Calculated properties

NiAg [I41/amd] was studied in PET-OMat-S (machine-learned potential), where its frequency of the lowest Γ-point optical mode (negative values denote imaginary frequencies) equals 128.1 cm-1. Experiment gives CaCN2 (R-3m) a volume of 14.54 Å³/atom (diffraction). Within DFT-LDA, CaCN2 [R-3m] is found to have a V/N of 13.7 Å³/atom. AlCu [Pmmn] was studied in WC, where its average DOS within approximately ±0.2 eV of the Fermi level equals 0.246 states/eV per atom and its average Fermi velocity equals 8.259 10⁵ m/s. KPO3 (potassium metaphosphate) [Pnma] was studied in HSE06 hybrid DFT, where its calculated band gap equals 6.80 eV. Within r2SCAN meta-GGA, V7Rh [Im-3m] is found to have a mass density of 7.24 g/cm³, a crystal binding energy relative to isolated atoms of 4.96 eV per atom and a DOS at the Fermi level of 1.23 per eV per atom. GeSiO4 [Cmmm] was studied in GW (G₀W₀@PBE), where its calculated band gap equals 5.19 eV. Within rev-vdW-DF2, antiperovskite Ti3InC [Pm-3m] is found to have a B0 of 152 GPa. omeiite (OsAs2) [Pnnm] was studied in GGA-PBEsol, where its frequency of the lowest Γ-point optical mode (negative values denote imaginary frequencies) equals 129.6 cm-1, its κl,avg (300 K) equals 31.05 W/m-K and its average κL at room temperature (isotopically pure) equals 31.46 W/m-K. Within r2SCAN+U fit to orders, Monte Carlo, Rb2NaMnF6 [I4/mmm] is found to have a Curie temperature from exchange parameters fitted to energies of magnetic configurations of 1 K. Within r2SCAN meta-GGA, RbK2TbCl6 [R3] is found to have a V/N of 33.4 Å³/atom. A freestanding sheet of Bi2SeTe2 (bilayer, one layer rotated by 180°, Te directly above Te) was studied in HSE06 hybrid DFT, where its calculated minimum direct band gap equals 1.305 eV. Li2CN2 [I4/mmm] was studied in GW (G₀W₀@PBE) (remark: doubtful: the step to a band edge, which was taken from another method's bands, may not hold here), where its calculated band gap equals 5.91 eV. Within HSE06, of the electrons alone, at long wavelengths, Bi2MoO6 [Fmm2] is found to have a Δn of 0.087 and an index of refraction (n) of 2.250. Fe7O12 [Im-3] was studied in r2SCAN meta-GGA (remark: the magnetic order is undecided), where its net magnetic moment μ equals 0.00 μ_B/atom. MgMoO4 (magnesium molybdate) [Cmcm] (gap: G0W0) was studied in the Bethe-Salpeter equation (on r2SCAN's bands), where its BSE-calculated electron–hole binding energy of the lowest-lying spin-singlet exciton equals 2.036 eV, its energy of the first non-dark singlet exciton relative to the lowest singlet equals 2 meV and its exciton singlet–triplet splitting equals 514.5 meV. NaPt3Pb2 [P63/mmc] was studied in r2SCAN+rVV10, where its net magnetic moment μ equals 0.00 μ_B/atom. LaMnNiP2 [P4/nmm] was studied in r2SCAN+rVV10, where its maximum local magnetic moment equals 3.45 Bohr magnetons, its saturation magnetization equals 0.00 T, its magnitude of the spin polarisation of the Fermi-level density of states equals 0.0 % and its lowest energy among non-FM spin configurations, referenced to FM equals -221 meV per magnetic atom. TaW2N3 [P-62m] was studied in GGA-PBEsol, where its frequency of the lowest Γ-point optical mode (negative values denote imaginary frequencies) equals 115.5 cm-1, its ρab (phonon-limited, 300 K) equals 21.20 μΩ·cm, its phonon contribution to the c-axis resistivity at room temperature equals 21.16 μΩ·cm, its electron-phonon coupling parameter equals 0.838 and its electron mean free path at room temperature equals 3.872 nm. Within HSE06 hybrid DFT, AgAs2O6 [C2/m] is found to have a V/N of 11.0 Å³/atom. Within r2SCAN+rVV10, LiI7O18 [P3] is found to have a mass density of 5.15 g/cm³ and a crystal binding energy relative to isolated atoms of 2.82 eV per atom. In the lab, Ca (Fm-3m) at ambient pressure shows a volume of 43.34 Å³/atom (diffraction). Within PET-OMAD-S (machine-learned potential), alpha-calcium (at 6 GPa) is found to have a V/N of 31.8 Å³/atom. As measured, Al (Fm-3m) has a resistivity of 2.66 μΩ cm (fcc, 300 K, eddy current conductivity). Within r2SCAN meta-GGA, Al (aluminum) is found to have an electron-phonon resistivity at 300 K of 2.1 μΩ·cm. Within an optimally tuned hybrid (PBE-based), TiO2 [Pbcn] is found to have a calculated Eg^dir − Eg (optimally tuned hybrid) of 0.00 eV, a tuned short-range Fock exchange fraction α of 20.5 % and a WF spread Ω for the orbital used to tune the hybrid of 1.11 Å². ThOs [Pm-3m] was studied in r2SCAN meta-GGA, where its E_f equals -0.11 eV per atom. the (110) HfSiTe4 surface [Cmc21] (7.6 Å thick) was studied in HSE06 hybrid DFT, where its surface ionisation energy equals 5.07 eV. pyrochlore Pt2In2O7 was studied in r2SCAN meta-GGA, where its V/N equals 11.3 Å³/atom. Within r2SCAN+rVV10, La2TeI2 [R-3m] is found to have a V/N of 38.8 Å³/atom. Within r2SCAN meta-GGA, NpBC [Cmcm] is found to have an E_f of -0.48 eV per atom. Within PET-OMAD-S (machine-learned potential), Ba2PI [R-3m] is found to have an E_f of -1.48 eV per atom. Within G₀W₀@r2SCAN, GaSi2P [R3m] is found to have an offset of the lowest direct bandgap above the fundamental bandgap in one-shot GW before excitonic corrections of 0.47 eV. Within GGA-PBE, AlInCO [P3m1] is found to have an average DOS within approximately ±0.4 eV of the Fermi level of 0.164 states/eV per atom. Within GGA-PBEsol, LaZn2As2 [P-3m1] is found to have an e-ph-limited resistivity at room temperature, minimised over current direction of 31.35 μΩ·cm, a ρ_max/ρ_min over crystal directions of 7.96, a phonon-limited electrical resistivity at 77 K from the Ziman formula of 8.60 μΩ·cm, a temperature coefficient of the phonon-limited resistivity at room temperature of 0.35 % per K, a Drude scattering time τ at room temperature of 7.0 fs and a plasma frequency (PBEsol) of 3.96 eV.